Computed values

formula & space group & system & theory & remark & result & lab value \\
\hline
K3Pb2Cl8 & P-1 & - & r²SCAN+rVV10 & has imaginary modes; may be too low, without LO-TO splitting & maximum phonon frequency 210 cm⁻¹ & - \\
BO & Pnnm & - & r2SCAN meta-GGA & - & maximum phonon frequency ω_max at the Gamma point (no NAC) 1378 cm⁻¹; absolute Raman efficiency of the dominant line at wavenumbers greater than 50 cm⁻¹ 52.9 10⁻⁹ per cm and steradian; strongest-peak-to-total Raman area ratio A_peak/A_total 34 %; differential Raman cross-section per unit volume summed over all non-LO lines above 50 cm⁻¹ 155.9 10⁻⁹ per cm and steradian & - \\
beta-HBO2 & - & holes & r²SCAN + spin-orbit coupling & The holes are so heavy that they may hop rather than move in bands, which the calculation assumes & absolute Seebeck coefficient S(T = 900 K) at doping level N = 1e+18 cm⁻³ 883 μV/K; absolute Seebeck coefficient S(T = 900 K) at doping level N = 1e+19 cm⁻³ 685 μV/K; absolute Seebeck coefficient S(T = 900 K) at doping level N = 1e+20 cm⁻³ 487 μV/K; absolute Seebeck coefficient S(T = 900 K) at doping level N = 1e+21 cm⁻³ 289 μV/K & - \\
cubic GeTe & - & - & r2SCAN meta-GGA & - & formation enthalpy 0.00 eV/atom & GeTe (R3m): formation enthalpy -49.6 kJ/mol (at 298 K) \\
Hf4In2BN (10-10) surface & P-3m1 & t_film = 11.5 Å & HSE06 hybrid DFT & - & electron work function 3.73 eV & - \\
V4SiC3 & P63/mmc & - & r2SCAN meta-GGA & - & 400–700 nm absorption cross section per volume of a sphere in water in the small-particle limit 13 μm²/μm³; 700–1350 nm absorption cross section per volume of a sphere in water in the small-particle limit 4.5 μm²/μm³ & - \\
Rb2NaHgCl5 & Cmc21 & - & r²SCAN+rVV10 & - & formation enthalpy -1.76 eV/atom & - \\
YInSe2 & R-3m & - & r²SCAN+rVV10 & - & E_hull 33 meV atom⁻¹; cohesion energy 4.60 eV/atom; density ρ 5.36 g cm⁻³ & - \\
ZrWSe4 & R3m & 1 + 1 superlattice & optB86b-vdW & - & DOS near E_F (about ±0.4 eV) 0.290 states/eV per atom & - \\
ThRe4P2 & Cmmm & - & r2SCAN meta-GGA & - & NN Re–P separation 2.40 angstrom; NN Th–P separation 3.14 angstrom & - \\
WTeCl9 & P-1 & - & r²SCAN+U+rVV10 & - & average Bader volume per W atom 11.7 Å³; average Bader volume per Te atom 19.0 Å³; average Bader volume per Cl atom 29.3 Å³ & - \\
Ca2YAg2 & P4/mbm & - & r2SCAN meta-GGA & - & unscreened free-electron (Drude) plasma energy 2.68 eV; smallest principal value of unscreened ħω_p 2.19 eV; energy of the lowest-lying plasmon 4.33 eV; extent of the optically clear region above the plasmon energy 0.00 eV; plasmonic FOM (−Re ε/Im ε) at 633 nm 0.84; solar-weighted absorptance of an optically thick sample 33 % & - \\
NaNdSe2 & R-3m & (0001) surface, ending in half a plane of Na over Se, from the bulk band edges & HSE06 hybrid DFT & 4f levels left out & E_vac − E_CBM 1.46 eV & - \\
Sr2Ca6Mg & C2/m & - & r2SCAN meta-GGA & - & Mg quadrupolar coupling magnitude 2.21 MHz; position of the highest-frequency peak in the magnesium NQR spectrum 0.611 MHz & - \\
SrAsF5 & Pbcm & - & diffusion Monte Carlo on cohesion (with LDA's fixed nodes) & - & atomisation energy per atom calculated with diffusion QMC 4.35 eV/atom & - \\
Pb2TeBr2 & P-3m1 & - & r²SCAN+rVV10 & - & E_hull 38 meV atom⁻¹; cohesion energy 3.13 eV/atom; density ρ 6.71 g cm⁻³; ΔE_f with SOC -0.695 eV/atom & - \\